First-principles data

Within DFT-HSE06, Cr1 Dy1 O6 Te1 (P-31c) (remark: 4f levels left out) is found to have a calculated least direct gap of 4.66 eV and a calculated band gap with spin-orbit coupling of 4.48 eV.
In the lab, Tl2Hg3Te4 (C2/c) shows an optical gap of 0.9 eV (at an unstated temperature). Tl2Hg3Te4 (thallium mercury telluride) (C2/c) (lattice parameters and atomic positions from r2SCAN+rVV10) was studied in r2SCANh, where its calculated least direct gap equals 1.43 eV.